DFT results

RbH2PO4 in P2_1, #4 was studied in r2SCAN, where its theoretical E_g^dir equals 6.08 eV.
Within PBEsol with the coupling to phonons, KHg2In2 in I4/mmm is found to have a Sommerfeld coefficient of 9.40 mJ/(mol K²).
Within r2SCAN+rVV10, Cs2KYI6 in Fm-3m, #225 is found to have a magnetic moment of 0.0 Bohr magnetons per atom.
Within PBEsol, NbO in Pm-3m, #221 is found to have an electronic density of states near the Fermi level (within about 0.2 eV) of 0.373 states/eV per atom, a Hill shear modulus of 162.2 GPa, a modulus of elasticity (Hill average) of 404.1 GPa, an elastic tensor component C11 of 588.8 GPa, an elastic tensor component C12 of 102.6 GPa and an elastic tensor component C44 of 123.1 GPa.
Mg2SbI in P-3m1, #164 was studied in HSE06, where its theoretical E_g^dir equals 2.40 eV.
In the lab, SnS (Pnma) shows an electron mass of 0.45 m_e (orthorhombic, density-of-states). Within r2SCAN, SnS in Pnma, #62 is found to have an average electron effective mass of 0.22 m₀.
RaPt2O4 in I4_1/a, #88 was studied in r2SCAN, where its formation energy equals -1.3 eV per atom.
LiMnFeF6 in R3, #146 was studied in r2SCAN+U, where its max. atomic moment equals 4.22 Bohr magnetons, its saturation magnetic polarisation J_s equals 0.00 T and its energy advantage of parallel spin alignment over the best alternative arrangement equals -91 meV per magnetic atom.
Within PBE, ScCrC2 in P6_3/mmc, #194 (wavelength: 633, thickness: 10) is found to have a lowest principal plasma energy of 4.17 eV, a reflectivity at 633 nm of 45 %, a −Re(ε)/Im(ε) at a wavelength of 633 nm of 0.18, a L* value of 67, an a* (CIE 1976 L*a*b*) of 10 and a color coordinate b* of -6.
Sc2CICl in P3m1, #156 was studied in r2SCAN+rVV10, where its calculated density equals 4.27 g/cc and its cohesive energy (E_coh) equals 5.25 eV per atom.
Experiment gives SnF2 (C2/c) a cohesive energy of 3.81 eV per atom (heats of formation). Experiment gives SnF2 (monoclinic, C2/c) a density of 4.875 g/cm³ (single crystal, 293 K, X-ray). Within r2SCAN, SnF2 in P4_2/mnm, #136 is found to have a calculated density of 4.56 g/cc, an energy relative to competing phases of 190 meV per atom and a cohesive energy (E_coh) of 3.88 eV per atom.
Within r2SCAN, LaTcSi3 in I4mm is found to have a magnetic moment of 0.0 Bohr magnetons per atom.
As measured, AgAsS2 (smithite, C2/c) has a density of 4.9 g/cm³. AgAsS2 in R-3m, #166 was studied in PBE, where its calculated density equals 5.33 g/cc, its energy relative to competing phases equals 91 meV per atom and its cohesive energy (E_coh) equals 2.94 eV per atom.
Within HSE06, Mn5As2Te2 in P-3m1, #164 is found to have a theoretical E_g^dir of 1.75 eV.
LiBiO2 in Pccm, #49 was studied in DD-r2SCANH with spin-orbit coupling, where its theoretical energy band gap equals 3.7 eV.
NaCu2 in P6/mmm, #191 was studied in r2SCAN, where its elastic tensor component C13 equals 28.19 GPa, its elastic tensor component C33 equals 21.50 GPa, its elastic tensor component C44 equals 21.27 GPa, its Drude plasma energy ħω_p averaged over directions equals 6.436 eV, its Drude plasma frequency for light polarized in the basal plane equals 7.166 eV and its bare c-axis plasma frequency ω_p,c equals 4.645 eV.
TiCoBi in F-43m, #216 was studied in GW (G0W0 from PBE), where its theoretical energy band gap equals 1.3 eV.
Within HSE06, NaZnP in P4/nmm, #129 is found to have a theoretical energy band gap of 1.8 eV.
A sheet of Sb4Se3Te3 in C2/m (2 layers) was studied in MACE-MPA-0+D3(BJ) (machine-learned potential), where its energy of cleavage equals 0.4 J m⁻².
Within r2SCAN+rVV10, VO(OH)2 in C2/c, #15 is found to have an average volume per atom of 8 Å³/atom.
BaLa2S4 in Cmcm, #63 was studied in HSE06, where its theoretical E_g^dir equals 2.57 eV.
Within r2SCAN, hexagonal elpasolite Cs2NaGaF6 is found to have an ε_∞ of 2.24.
Ru2NbIn in Fm-3m, #225 was studied in r2SCAN, where its formation energy equals -0.4 eV per atom.
As measured, unstrained Ta (Im-3m) has a plasma energy of 7.2 eV (295 K, Drude fit) and a plasma energy of 6.2 eV. body-centered cubic Ta ((001)-plane biaxial strain: -0.5%) was studied in PBE, where its electronic density of states near the Fermi level (within about 0.2 eV) equals 1.294 states/eV per atom, its mean magnitude of the group velocity on the Fermi surface equals 6.156 10⁵ m/s, its Drude plasma energy ħω_p averaged over directions equals 9.131 eV, its Drude plasma frequency for light polarized in the basal plane equals 9.178 eV, its bare c-axis plasma frequency ω_p,c equals 9.036 eV and its orientationally averaged ρλ figure of merit equals 4.117 10⁻¹⁶ Ω m².